First-principles data

| formula | symmetry | measured | method | atomic volume [Å^3/atom] |
|---|---|---|---|---|
| Hf8FeTe6 | Pmmn, #59 | - | r²SCAN | 25.0 |
| URb2Se3 | C2/m, #12 | - | r²SCAN+rVV10 | 33.1 |
| PdK2Cl3Br | Amm2, #38 | - | GGA-PBEsol | 29.6 |
| MoRuScO6 | Pc, #7 | - | r²SCAN | 11.2 |
| HfO | I41md, #109 | - | CHGNet 0.3.0 (machine-learned potential) | 12.4 |
| C8H3ClN4S4 | P21/c, #14 | - | r²SCAN+rVV10 | 13.7 |
| AgSe2Br | P21/c, #14 | - | r²SCAN+rVV10 | 26.4 |
| Ga2RhSc8 | C2/m, #12 | - | r²SCAN | 21.1 |
| CuNdSi | P63/mmc, #194 | volume = 20.01 Å³/atom (diffraction) | GGA-PBEsol | 19.5 |
| NbBaTl2Br8 | P2/m, #10 | - | r²SCAN+rVV10 | 35.4 |
| PdRb4 | Cmcm, #63 | - | r²SCAN+rVV10 | 65.5 |
| KNaPb2Br6 | R3 | - | PET-OMat-S (machine-learned potential) | 37.4 |